Computed values

In the lab, RhTeCl (C2/m) shows a band gap of 0.7 eV (295 K, transmission EELS excitation onset).
Q: What does DFT-HSE06 give for monoclinic RhTeCl (C2/m)?
A: The calculated energy band gap is 1.66 eV.

Task: estimate the DFT-HSE06 result for monoclinic RbFe2Cl8 (C2/m).
Answer: calculated energy band gap 0.00 eV

Q: What does r2SCAN+rVV10 give for orthorhombic K2AgPbBr5 (Cmc2_1)?
A: The calculated energy band gap is 2.82 eV.

Task: estimate the DFT-HSE06 result for orthorhombic Cs2MnAlS4 (Fddd).
Answer: calculated energy band gap 1.29 eV

Q: What does r2SCAN+rVV10 give for monoclinic C5H5Ag2Cl2NS (P2_1/c)?
A: The calculated energy band gap is 2.02 eV.

Q: What does r2SCAN+SOC give for hexagonal PtPd (P-6m2)?
A: The calculated energy band gap is 0.00 eV.

Task: estimate the LAK result for monoclinic Ca2RhZnO6 (C2/m).
Answer: calculated energy band gap 0.23 eV

Task: estimate the DFT (LDA) result for rhombohedral LaPdCuZn (R3m).
Answer: calculated energy band gap 0.00 eV

Experiment gives FeGe (P6/mmm) a band gap of 0 eV (hexagonal kagome (CoSn type), metallic, no gap).
Task: estimate the optB86b-vdW result for kagome iron germanide.
Answer: calculated energy band gap 0.00 eV

Task: estimate the r2SCAN+rVV10 result for monoclinic BAsO3 (P2_1/c).
Answer: calculated energy band gap 4.61 eV

Q: What does DFT (LDA) give for rhombohedral CdHfN2 (R-3m) ((0001) plane strained biaxially by +0.8%)?
A: The calculated energy band gap is 1.92 eV.

Q: What does DFT-r2SCAN give for tetragonal ScFe4Co3 (P4/mmm)?
A: The calculated energy band gap is 0.00 eV.

Q: What does DFT-r2SCAN give for tetragonal Pd5Cu2Au (I4/mmm)?
A: The calculated energy band gap is 0.00 eV.

Task: estimate the DFT-HSE06 result for Mg3BeSe4 (I-42m).
Answer: calculated energy band gap 3.73 eV

Q: What does DFT-HSE06 give for triclinic Ni12AlAgCu2 (P-1) ((010) in-plane biaxial strain of +3%, no out-of-plane cell relaxation)?
A: The calculated energy band gap is 0.00 eV.

Task: estimate the DFT (LDA) result for CGe2Si5 (P3m1) (+2.25% shear strain between [11-20] and [1-100]).
Answer: calculated energy band gap 0.00 eV

Task: estimate the DFT-HSE06 result for antiperovskite lithium oxybromide.
Answer: calculated energy band gap 5.88 eV

Q: What does DFT-HSE06 give for orthorhombic YbBi2S4 (Pnma)?
A: The calculated energy band gap is 1.12 eV.

Q: What does r2SCAN+rVV10 give for monoclinic C7H5N3O (P2_1/c)?
A: The calculated energy band gap is 2.65 eV.

Q: What does DFT-r2SCAN give for OsTl2 (I4/mmm)?
A: The calculated energy band gap is 0.00 eV.

Q: What does DFT-HSE06 give for trigonal Ba5Cr5O14 (P-3m1)?
A: The calculated energy band gap is 0.32 eV.

Q: What does DFT (LDA) give for orthorhombic CaZn2O3 (Immm)?
A: The calculated energy band gap is 1.38 eV.

Q: What does DFT-HSE06 give for triclinic C14H10BrNO2 (P-1)?
A: The calculated energy band gap is 4.54 eV.

Task: estimate the DFT-PBEsol result for the (110) surface of IrAu8 (I4/mmm) (6.1 Å film).
Answer: calculated energy band gap 0.00 eV